Computed values

We ran Stillinger-Weber (force field) on Cd₃HgZn₂Te₆ (Cm) and found that its B_0 is 46 GPa.
We ran DFT-r2SCAN on Mg₄Pd₂In₅ (P2/m) and found that its Pd 4d partial density of states at the Fermi level per eV per Pd atom is 0.13, its In 5s partial density of states at the Fermi level per eV per In atom is 0.087 and its In 5p partial density of states at the Fermi level per eV per In atom is 0.42.
We ran PET-OMat-S (machine-learned potential) on MgInBi (Pnma) and found that its B_0 is 32 GPa.
We ran r2SCAN+rVV10 on Rb₃PaU₃Te₈ (R-3m) and found that its calculated E_g is 0.33 eV.
When Li5Sn2 (R-3m) is calculated with DFT-r2SCAN, the mean atomic volume is 18.0 Å³/atom. In the lab, it shows a volume of 18.37 Å³/atom (diffraction).
We ran MVS on the (110) surface of Y₈C₄Bi (C2/m) (10.4-Å-thick slab) and found that its workfunction is 2.76 eV.
We ran DFT-HSE06 on Tl₂FeF₅ (P4/mmm) and found that its magnitude of the largest Fe magnetic moment within atomic spheres is 4.08 μB and its magnitude of the largest F magnetic moment within atomic spheres is 0.10 μB.
When Ba2CuAlF9 (P21) is calculated with r2SCAN+U, the Cu magnetic moment is 0.80 μB.
We ran DFT-PBEsol on Ga2AlB3N2Sb4 (Cm) (remark: without LO-TO splitting) and found that its ω_max(Γ) is 1157 cm⁻¹.
We ran DFT-r2SCAN on Ca₈Zn₂In (Imm2) and found that its resistivity–mean free path product along the worst axis is 48.6 ×10⁻¹⁶ Ω m² and its spin polarisation of the current is -70 %.
When MgTeO₄ (P2/c) is calculated with r2SCAN+rVV10, the density is 5.48 g/cc, the energy relative to competing phases is -56 meV/atom and the cohesive energy (E_coh) is 4.46 eV per atom.
When VO(AsO₄) (vanadyl arsenate) (Cc) is calculated with r2SCAN shifted to the HSE06 gap, the refractive index at 26° from [001] at a wavelength of 589 nm is 2.10, the real part of the refractive index at 589 nm with the electric field 53° off the a axis is 2.16 and the b-axis refractive index at 589 nm is 2.17.
When a self-trapped hole in Sn2TeSe6 (C2/m) is calculated with r2SCAN+rVV10 (remark: no self-trapped carrier was found), the polaron stabilization energy is 0.00 eV.
We ran DFT-r2SCAN on KYP2O7 (Cmcm) and found that its distance to the convex hull is 14 meV/atom, its cohesive energy (E_coh) is 5.78 eV per atom and its density is 3.10 g/cc.
We ran DFT-r2SCAN on β-bismuth triborate and found that its C44 is 69.5 GPa, its C55 is 62.9 GPa, its C66 is 45.1 GPa, its C15 is 3.5 GPa, its C25 is 7.5 GPa and its C35 is -26.9 GPa.
We ran DFT-r2SCAN on Sc5In (Amm2) and found that its net magnetic moment μ is 0.00 μ_B/atom.